DFT results

At the r²SCAN+rVV10 level, triclinic C24H26Co (P-1, triclinic) shows a hole effective mass along a direction 7° from [10−1] of 3.6 m_e, a hole effective mass along a direction 13° from [1−11] of 9.4 m_e and a hole effective mass along a direction 22° from [110] of 26 m_e.
At the r²SCAN+rVV10 level, tetragonal Ge1 Mn1 Te4 Tl2 (I-42m, tetragonal) (evaluated at temperature T = 300 K) shows a κL along a in a single 100 nm grain of 0.21 W/(m·K), a b-axis lattice thermal conductivity of a single 100 nm grain of 0.21 W/(m·K) and a phonon thermal conductivity in the c direction inside one 100 nm grain of 0.56 W/(m·K).
According to r²SCAN+rVV10 shifted to the HSE06 gap, triclinic P1 S4 Sb1 (P-1, triclinic) has a refractive index at 589 nm nearly normal to the ac plane of 2.63, an index of refraction at 589 nm for light polarized 6° from the c-axis of 2.63 and a refractive index along the a axis at 589 nm of 2.88.
At the r²SCAN+D3(BJ)-ATM level, cubic Br1 K2 O6 Y1 (Fm-3m, cubic) shows a lowest ω_opt(Γ) (< 0 if imaginary) of 136.4 cm⁻¹, a mean electronic dielectric constant ε∞ of 3.814, a static refractive index n(0) averaged over directions of 1.953 and a signed birefringence (nε − nω) of 0.000.
According to r²SCAN with spin–orbit coupling, CaGeO3 (C2/c) has a r2SCAN+SOC band gap of 3.99 eV.
According to r²SCAN and HSE06, orthorhombic Cu1 O2 Pt1 (Pmna, orthorhombic) has an ε_inf of 6.55, a vibrational part of the static dielectric constant of 3.35, a refr. index of 2.56, a birefringence magnitude of 0.176, a reflectance in the transparent region below the gap of 0.192 and an electronic polarizability volume of 7.30 Å³ per formula unit.
According to PBE0+SOC, trigonal Cs1 I1 O6 Si1 (P312, trigonal) has a lowest ω_opt(Γ) (< 0 if imaginary) of 52.37 cm⁻¹.
According to WC, orthorhombic ordered Fe5Al0.5Ga2.5 (Immm, orthorhombic) has an electronic density of states near the Fermi level (within about 0.4 eV) of 0.837 states/eV per atom, a spin polarization near the Fermi level of -53.50 % and a maximum local spin moment of 2.114 μB.
At the r²SCAN with HSE06 band edges level, Se on Sb's site in half-Heusler TiCoSb (F-43m) (in the growth that favours it most) (remark: further charges may be stable) shows a defect formation enthalpy with the Fermi energy at midgap of 0.58 eV.
At the PBEsol level, orthorhombic ordered Sn0.5Si0.5O2 (C222_1, orthorhombic) shows a ΔHf of -2.11 eV per atom.
Experiment gives Ba7F12Cl2 (P-6) a = 10.635, c = 4.175 Å (single crystal, 294 K, single-crystal X-ray diffraction). At the HSE06 level, Ba7F12Cl2 (P-6) shows a lattice parameter a of 10.67 Å and a cell length c of 4.184 Å.
According to r²SCAN, rhombohedral C3 Cr1 Nb3 (R3m, rhombohedral) has an average volume per atom of 11.6 Å³ per atom.
According to r²SCAN with HSE06 band edges, a Nd-for-Y substitution (Nd_Y) in tetragonal Cu1 O1 Se1 Y1 (P4/nmm, tetragonal) (defect formation energy minimized over growth conditions) has a defect formation enthalpy with the Fermi energy at midgap of -0.01 eV.
At the r²SCAN level, tetragonal Mg1 Sn4 V1 (I4/mcm, tetragonal) shows a m(V) of 2.33 μB.
At the r²SCAN level, monoclinic La2 S6 Ta1 (P2_1/c, monoclinic) shows a La 5d PDOS at EF (states/eV/La atom) of 0.054, a La 4f PDOS at EF (states/eV/La atom) of 0.042, a Ta 5d PDOS at EF (states/eV/Ta atom) of 0.079 and a S 3p PDOS at EF (states/eV/S atom) of 0.65.
According to HSE06, La on Zr's site next to Y on Zr's site in monoclinic ZrO2 (P21/c) (remark: the host may rearrange around La_Zr–Y_Zr(+2); the host may rearrange around La_Zr(+2); the host may rearrange around Y_Zr(+1)) has a binding energy (Fermi level at the host's own trapped hole's level, energy cost of separating the pair) of 0.89 eV.